Cu3CdTi4O12 (Im-3, #204) by LDA -> computed E_g (direct) 0.28 eV
Hf2CuGa3 (R-3m, #166) by r2SCAN -> volume 16 Å3/atom
La4SBr5 (C2/m, #12) by r2SCAN+rVV10 -> 5d-projected electron count per La site in the occupied bands 2.1, occupied La 5d band centre relative to E_F -3.15 eV, 4f-projected electron count per La site in the occupied bands 0.2, occupied La 4f band centre relative to E_F -2.75 eV, 3p-projected electron count per S site in the occupied bands 4.2, occupied S 3p band centre relative to E_F -4.98 eV
orthorhombic YF3 by r2SCANh -> lattice parameter along the a axis 6.367 Å, b lattice parameter 6.851 Å, c-axis lattice parameter 4.368 Å; vs lab value: a = 6.367, b = 6.858, c = 4.393 Å (orthorhombic beta-YF3 type, 293 K, Pnma setting, X-ray diffraction, on the paper's own axes)
Zr2Ta3Rh (P63/mmc) by r2SCAN -> hyperbolic bandwidth 0.00 eV, mean imaginary dielectric constant ε₂ due to interband transitions at wavelengths of 800 to 2500 nm 45
BaPtSb (P-6m2, #187) by r2SCAN -> enthalpy of formation -1.1 eV/atom
Ge4S5Se3 (Pm) by HSE06+D3(BJ) -> computed E_gap 0.6 eV
β-BeO, ε_biax = -1% in the (110) plane by GW (G0W0@r2SCAN) -> computed direct gap E_g,dir 10.50 eV; vs lab value: unstrained BeO (wurtzite, P63mc): band gap 10.6 eV
C4H6ClCuN10 (P2/c, #13) by r2SCAN + spin-orbit coupling (remark: The undoped crystal's own electrons and holes change the coefficient by 10 μV/K or more up to 10¹⁸ per cm³ at 300 K, up to 10²⁰ at 600 K and up to 10²⁰ at 900 K, and the second set's often at heavier doping and lower temperature too. Those values hang on the gap, and on giving electrons and holes the same relaxation time. r2SCAN usually makes a gap too narrow. HSE06 gives these bands a gap of 1.34 eV; The holes are so heavy that they may hop rather than move in bands, which the calculation assumes) -> 300 K thermoelectric power (TEP) without doping 259 μV K⁻¹, 600 K thermoelectric power (TEP) without doping 223 μV K⁻¹, 900 K thermoelectric power (TEP) without doping 178 μV K⁻¹
TiVW (P3m1) by MACE-MPA-0 (machine-learned potential) -> lowest zone-center optical phonon frequency (negative if imaginary) 159.3 cm⁻¹
YRh2Sn (I4/mmm) by r2SCAN -> reflectance (λ = 450 nm) 45 %, reflectance (λ = 550 nm) 44 %, reflectance (λ = 633 nm) 54 %, reflectance (λ = 650 nm) 55 %
Si4GeSn3 (Cm), -3% uniaxial strain along [100] by r2SCAN -> lattice parameter along the a axis 8.093 Å, b lattice parameter 8.295 Å, c-axis lattice parameter 5.987 Å, mass per unit volume 4.471 g/cm^3, mean distance to the closest neighbouring atom 2.468 Å, shortest bond length from Sn to its first coordination sphere 2.552 Å
NiSe2 (P-3m1, #164), ε_biax = +1.2% in the (0001) plane by rVV10 -> lowest zone-center optical phonon frequency (negative if imaginary) 110.9 cm⁻¹
Ca3BiO3Cl3 (Pnma, #62), for T = 300 K by r2SCAN -> median heat-carrier speed in the least thermally conductive direction 1.1 km s⁻¹, median heat-carrier lifetime in the least thermally conductive direction 1.4 ps
Tl(0001) bonded to Ta-terminated 211 MAX-type Ta2AlC(0001) by r2SCAN+rVV10 -> interfacial work of separation 2.30 J m⁻², work of adhesion (capped at twice the metal surface energy) 0.94 J m⁻², Young contact angle θ_Y 0 deg, interface distance d_int 2.56 Å
W3MoS8 (P-6m2, #187), neutral sulfur monovacancy, Wyckoff position 2h (1/3, 2/3, 0.44), S-rich limit by r2SCAN+rVV10 -> unrelaxed formation energy E_f 3.26 eV, net moment change 0.0 μ_B
(100) VNbO4 surface (Cmm2, #35), 6.6 Å thick by r2SCAN -> workfunction 4.9 eV
La3Mg5 (Cmmm, #65) by r2SCAN -> real part of the relative permittivity at 633 nm -6.4, imaginary part of the dielectric constant at a wavelength of 633 nm 18
ZrAuAl (F-43m) by HSE06 -> computed E_gap 0.9 eV
Sc2WO6 (P321, #150) by r2SCAN -> enthalpy of formation -3.2 eV/atom
Ru2AlAs (P4/mmm, #123) by r2SCAN -> average Ru Bader charge -0.99 e, average Al Bader charge 2.05 e, average As Bader charge -0.08 e
HgAl2Te4 (I-4) by r2SCAN+rVV10 and r2SCAN -> stiffness coefficient c16 0.3 GPa
ScTaNi2Sn2 (R3m) by r2SCAN -> enthalpy of formation -0.5 eV/atom
NaAg2InF8 (I422, #97) by r2SCAN shifted to the HSE06 gap -> direct absorption edge (α = 1 μm⁻¹) 3.15 eV, computed absorption onset relative to the band gap 0.00 eV, direct absorption edge (α = 10 μm⁻¹) 3.15 eV, linear absorption coefficient (direct transitions, 589 nm) 0.00 per μm, ideal PCE at 0.5 μm absorber thickness (direct transitions only) 1.8 %
P63/mmc Cr2AlC(10-10) on F-43m GaN(110) by r2SCAN+rVV10 (remark: this method failed a lab check: work of separation) -> interfacial work of separation 1.44 J m⁻²
Ba3Cu2Al9 (Immm, #71) by r2SCAN -> DOS at the Fermi level 0.27 per eV per atom
Mn3NiN (P-4m2, #115) by MACE-MPA-0 (machine-learned potential) (remark: doubtful) -> Debye temperature Θ_D from the average sound velocity 541.1 K
Fe5As (Cmmm, #65) by PBEsol -> magnetic moment 1.6 μB/atom
C12H8Cl2N2O2Os (Pc, #7) by r2SCAN+rVV10 -> electron mass parallel to the b-axis 2.2 m_0, m_e* at 3° from a 20 m_0
YAlO3 perovskite by r2SCAN, Reuss's bound at 300 K -> bulk modulus B 201 GPa; vs lab value: bulk modulus 200.4 GPa
La2Mg4FeRh (Amm2, #38) by r2SCAN -> Néel point 320 K, mean-field transition temperature T_MF 483 K, Weiss temperature 414 K, magnon energy bandwidth 168 meV, maximum magnon velocity 20 km s⁻¹
Ba3InS4Cl (I4/mcm, #140) by r2SCAN + spin-orbit coupling -> spin-orbit splitting energy Δ_0 of the valence band 0.14 eV, spin-splitting energy ΔE (VB) 0.00 meV, VB spin-splitting coefficient α 0.00 eV Å, spin-splitting energy ΔE (CB) 0.00 meV, k-linear conduction-band spin-splitting coefficient 0.00 eV Å